B2 CoGa in Pm-3m, P = 5 GPa / r2SCAN+SOC / volume: 11 Å³/atom [experiment: CoGa (Pm-3m) at ambient pressure: volume = 11.98 Å³/atom (diffraction)]
Cl4KNd in P4/mmm / r2SCAN+rVV10 / volume: 28 Å³/atom
Y2H2SeS3 in Pm, -0.75% uniaxial strain along [010] / vdW-DF3-opt1 / volume: 21 Å³/atom
RbCdAsF6 in P312 / SevenNet-0 (machine-learned potential) / volume: 20 Å³/atom
HP-LaPdSn / PBEsol / volume: 23 Å³/atom
GdZn2 in Imma / r²SCAN / volume: 20 Å³/atom
Br2Cl2CrRb2 in Cmce / r2SCAN+U+rVV10 / volume: 30 Å³/atom
Sb4Te3 in R-3m, ε_[11-20] = -1.5%, uniaxial / MACE-MPA-0 (machine-learned potential) / volume: 33 Å³/atom
AlPO4 in I-4 / r2SCAN+rVV10 / volume: 15 Å³/atom [experiment: volume = 12.94 Å³/atom (diffraction)]
Sb5Sr in C2/m / r2SCAN+rVV10 / volume: 30 Å³/atom
Sc5Co4Cu in P4/mmm / PBEsol / volume: 15 Å³/atom
Al2FeNiPt2Ti2 in P-4m2 / r²SCAN / volume: 14 Å³/atom
MgO6Rh2 in P-31m / MACE-MPA-0 (machine-learned potential) / volume: 11 Å³/atom
C4H6O2Te2 in P-1 / rVV10 / volume: 13 Å³/atom
AlCo4Ga5Ir2 in I4/mmm / SevenNet-l3i5 (machine-learned potential) / volume: 13 Å³/atom
O4Rb2SrZn2 in C2/m / r²SCAN / volume: 17 Å³/atom